Within r²SCAN, Ca3Ni4Zn4 (No. 217) is found to have a mean atoms-in-molecules (AIM) charge on Ca of 1.35 e, a mean atoms-in-molecules (AIM) charge on Ni of -0.58 e and a mean atoms-in-molecules (AIM) charge on Zn of -0.43 e.

Within r2SCAN+D4 with the gap of HSE06, HgS (No. 62) is found to have a minimum wavelength for anomalous GVD in a waveguide of 1629 nm.

Within r²SCAN, BaO6RhRu (No. 149) is found to have a net magnetization of 0.00 μB/atom.

AgInY (No. 62) was studied in r²SCAN, where its orbital-resolved DOS at EF for Y 4d (eV⁻¹ per Y atom) equals 0.71, its orbital-resolved DOS at EF for Ag 4d (eV⁻¹ per Ag atom) equals 0.064, its orbital-resolved DOS at EF for In 5s (eV⁻¹ per In atom) equals 0.017 and its orbital-resolved DOS at EF for In 5p (eV⁻¹ per In atom) equals 0.46.

Ba4Fe2I5S4 (No. 87) was studied in r²SCAN, where its cell volume per atom equals 33.4 A^3/atom. As measured, it has a volume of 32.34 Å³/atom (153 K, diffraction).

AgCrS4Zr (No. 74) (300 K) was studied in r²SCAN, where its third- to second-order force ratio F3/F2 in percent at classical thermal displacements equals 19, its percentage share of four-phonon interactions in the scattering of heat-conducting phonons equals 11 and its Wigner coherence term as a percentage of total κL equals 9.

Within r2SCAN with HSE06 band edges, the interface between Lu and ZnSe(110) (remark: this method failed a lab check: a barrier's change between two contacts on one III–V crystal; this method failed a lab check: a barrier's change between two nitrides or other such compounds on Si or Ge) is found to have a Schottky barrier Φn of 0.220 eV and a Schottky barrier Φp of 2.07 eV.

CoNi3Ru2Si6 (No. 99) was studied in MACE-MPA-0 (machine-learned potential), where its B0 equals 173 GPa.

F6KMgMo (No. 74) was studied in r2SCAN+U, where its K-site Vzz equals -1.46 ×10²¹ V/m², its (Vxx − Vyy)/Vzz at the K site equals 0.78, its magnitude of the K quadrupole coupling constant equals 2.13 MHz, its highest-frequency K NQR line equals 1.17 MHz, its Mg-site Vzz equals -1.97 ×10²¹ V/m² and its (Vxx − Vyy)/Vzz at the Mg site equals 0.11.

BaIr2Zn3 (No. 63) was studied in r²SCAN (remark: metallic, and in good metals electrons carry most of the heat), where its bulk modulus divided by modulus of rigidity equals 3.98, its vl equals 3.53 km s⁻¹, its shear wave velocity equals 1.53 km s⁻¹, its average sound velocity equals 1.73 km s⁻¹, its Debye temperature TD equals 192 K and its κph,min equals 0.51 W/(m K).

Within GGA-PBEsol, CdNb8 (No. 139) is found to have a B0 of 172 GPa.

Within r²SCAN, Al2Ca2O7Si (No. 4) is found to have a mean on-site force constant Φii of Ca of 108 N/m, a mean on-site force constant Φii of Al of 484 N/m, a mean on-site force constant Φii of Si of 768 N/m and a mean on-site force constant Φii of O of 296 N/m.

AgAsFLa (No. 129) was studied in r²SCAN, where its shear modulus equals 46.0 GPa, its Young modulus equals 118 GPa, its Poisson ratio (ν) equals 0.29, its mass density equals 7.37 g/cm³, its bulk modulus B equals 90.4 GPa and its A^U equals 0.31.

Within r²SCAN, Al2C3Zr5 (No. 166) is found to have a ħω_p of 3.52 eV, an RMS Fermi velocity of 5.42 ×10⁵ m/s, a λ × ρ0 of 22.2 ×10⁻¹⁶ Ω m², a minimum plasma energy ħω_p of 1.46 eV, a maximum Drude plasma frequency of 4.18 eV and a ρ × λ (best axis) of 16.0 ×10⁻¹⁶ Ω m².

Cl4H4LaN (No. 88) was studied in r²SCAN, where its convex hull distance ΔE_hull equals 20 meV per atom, its cohesive energy (E_coh) equals 3.82 eV per atom and its mass density equals 2.78 g/cm³.

Au2Cu (No. 139) was studied in r²SCAN, where its Cu-site Vzz equals -0.70 ×10²¹ V/m², its (Vxx − Vyy)/Vzz at the Cu site equals 0.00, its magnitude of the Cu quadrupole coupling constant equals 3.73 MHz and its highest-frequency Cu NQR line equals 1.86 MHz.